Zr-Pt-Ni compound ZrPtNi₄ (F-43m), at 7.5 GPa by GGA-PBEsol -> average volume per atom 12.1 A^3/atom
C24H15F6O8SbS8 (P-1) by HSE06+D3 -> average volume per atom 12.0 A^3/atom
LiSSeY (Cmm2) by r²SCAN -> average volume per atom 22.6 A^3/atom
CdClCs₂I₃ (Immm) by r²SCAN -> average volume per atom 44.1 A^3/atom
cesium indium iodide CsInI₂ (R-3m) by r²SCAN -> average volume per atom 50.5 A^3/atom
barium bismuth copper sulfide BaBiCuS₃ (Cmcm) by GGA-PBEsol -> average volume per atom 23.1 A^3/atom
ordered Mg₀.₂₅Zn₀.₇₅Te (P-4m2) by GGA-PBEsol -> average volume per atom 29.3 A^3/atom
yttrium iridium silicide Y₂Ir₂Si (C2/m) by r²SCAN -> average volume per atom 19.8 A^3/atom
yttrium iridium boride YIr₂B₂ (Fddd) by GGA-PBEsol -> average volume per atom 14.3 A^3/atom; vs measured: volume = 14.40 Å³/atom (diffraction)
AgB₂CNiY (I-4m2) by GGA-PBEsol -> average volume per atom 11.9 A^3/atom
cadmium tin selenide CdSn₄Se₅ (I4/m), at 1.5 GPa by PET-MAD-S 1.6 (machine-learned potential) -> average volume per atom 25.8 A^3/atom
In2SiSe5 (Cmc21) by r²SCAN+rVV10 -> average volume per atom 27.6 A^3/atom
strontium gallium tin sulfide Sr₂GaSnS₅ (Cmc2₁) by r²SCAN -> average volume per atom 23.8 A^3/atom
Ba-Au-Sn compound BaAuSn (Imm2) by r²SCAN -> average volume per atom 29.4 A^3/atom
C15 Laves phase CeIr₂ by optB86b-vdW -> average volume per atom 18.1 A^3/atom
Co-Rh compound Co₃Rh₅ (P4/mmm) by PET-OMat-S (machine-learned potential) -> average volume per atom 12.9 A^3/atom
L12 NbRh₃ by DFT-LDA -> average volume per atom 14.0 A^3/atom; vs measured: volume = 14.34 Å³/atom (diffraction)
lithium neodymium germanide LiNdGe (P-62m) by r²SCAN -> average volume per atom 22.4 A^3/atom
Cr-Mn-Pt compound CrMn₂Pt (P4/mmm) by r²SCAN -> average volume per atom 14.4 A^3/atom
Ti-Zn-Al compound Ti₂Zn₂Al₇ (C2/m) by r²SCAN -> average volume per atom 16.2 A^3/atom
Cu-Al compound CuAl₅ (I4/mcm) by PET-MAD-S 1.6 (machine-learned potential) -> average volume per atom 15.9 A^3/atom
Sn5SiN8 (Pm) by GGA-PBEsol -> average volume per atom 15.2 A^3/atom
strontium copper zinc phosphide Sr₂CuZn₂P₃ (P6₃/mmc) by r²SCAN -> average volume per atom 20.6 A^3/atom
Li-In-Mn-Sn compound LiIn₃Mn₄Sn₄ (I4mm) by r²SCAN -> average volume per atom 21.7 A^3/atom